bismuth aluminum oxide Bi3AlO6 in Cmc21, no. 36 by DFT-r2SCAN -> percentage change in lattice constant a for a volume change of 1% 0.57, percentage b-axis strain at 1% volumetric strain 0.78, axial strain εc (%) at a volume strain of 1% -0.35
lanthanum cobalt iridium oxide LaCoIrO6 in P312, no. 149 by r2SCAN+U -> mean La on-site force constant 122 N/m, mean Co on-site force constant 441 N/m, mean Ir on-site force constant 735 N/m, mean O on-site force constant 218 N/m
lanthanum chromium selenide La3CrSe6 in Pnnm, no. 58 by r2SCAN+rVV10 -> electron DOS mass mde 0.33 m_0, effective density of states for electrons at room temperature 4.8e+18 cm^-3, separation between the lowest conduction band and the next one of the same spin 0.18 eV, energy offset to the CBM of the other spin channel 0.21 eV, mh* 0.46 m_0, hole density-of-states effective mass 0.34 m_0
Bi2CuIrO8 in Cmmm by r2SCAN+U -> minimum Ir–O interatomic distance 1.91 Å, minimum Cu–O interatomic distance 1.93 Å, minimum Bi–O interatomic distance 2.13 Å
ZnI2O6 in P21, no. 4, n-type carriers by HSE06 + SOC -> maximum power factor per unit relaxation time (PF/τ) at room temperature 16 ×10¹⁰ W/(m K² s), maximum power factor per unit relaxation time (PF/τ) at 600 K 27 ×10¹⁰ W/(m K² s), maximum power factor per unit relaxation time (PF/τ) at 900 K 33 ×10¹⁰ W/(m K² s)
SrPd3Cu2 intermetallic in P6/mmm, no. 191 by DFT-r2SCAN -> interband ε2 at 3 eV 10, interband ε2 at 5 eV 4.7
ilmenite-type ZnGeO3, n-type carriers by r2SCAN + SOC -> maximum power factor per unit relaxation time (PF/τ) at room temperature 2.1 ×10¹⁰ W/(m K² s), maximum power factor per unit relaxation time (PF/τ) at 600 K 5.8 ×10¹⁰ W/(m K² s), maximum power factor per unit relaxation time (PF/τ) at 900 K 11 ×10¹⁰ W/(m K² s)
magnesium cadmium sulfide Mg2CdS3 in Cc, no. 9, lattice parameters set to Mg2ZnS3 values by DFT-r2SCAN -> wavenumber of the lowest-lying optical phonon at the Brillouin zone centre (negative if imaginary) 43.36 cm^-1, average high-frequency dielectric constant 4.283, polarization-averaged long-wavelength refractive index 2.070
copper iridium telluride CuIrTe4 in C2/m, no. 12 by r2SCAN+rVV10 -> volume-normalized absorption cross section of a small nanosphere in water (400–700 nm) 15 μm²/μm³, volume-normalized absorption cross section of a small nanosphere in water (700–1350 nm) 3.9 μm²/μm³
rock-salt BaO by DFT-PBEsol -> isotropic shear modulus μ (Hill approximation) 37.63 GPa, VRH Young's modulus 97.27 GPa, elastic tensor component C11 136.1 GPa, elastic tensor component C12 49.07 GPa, elastic tensor component C44 34.16 GPa [lab value: shear modulus = 35.4 GPa, C11 = 122 GPa (cubic, single crystal, 298 K), C12 = 50 GPa, C44 = 35.5 GPa (single crystal, 293 K, ultrasonic)]
BaRhAgSn2 intermetallic in I-4m2, no. 119 by DFT-r2SCAN -> interband ε2 at 3 eV 9.7, interband ε2 at 5 eV 7.5
ordered CrCu2Al2.5In1.5 in C2, no. 5 by DFT-PBEsol -> theoretical bandgap 0.0 eV
Ti2GaAl in P4/mmm by DFT-r2SCAN -> average volume per atom 16 Å³/atom
BaSrAg2P2 in P-3m1, (0001) surface, ending in half a plane of Sr over AgP, from the bulk band edges by r2SCAN+rVV10 (remark: The ionisation energy lies outside the usual range, so it may be wrong) -> surface electron affinity χ 1.1 eV
ordered Ge0.25Si0.75O2 in P3221, no. 154, Si self-interstitial by r2SCAN with HSE06 band edges (remark: further charges may be stable) -> number of singly occupied orbitals in the +3 charge state 1, number of singly occupied orbitals in the +2 charge state 0.00, number of singly occupied orbitals in the +1 charge state 1, number of singly occupied orbitals in the 0 charge state 0.00
NaTlGeO4 in Pnma by DFT-r2SCAN -> E_form -1.5 eV atom⁻¹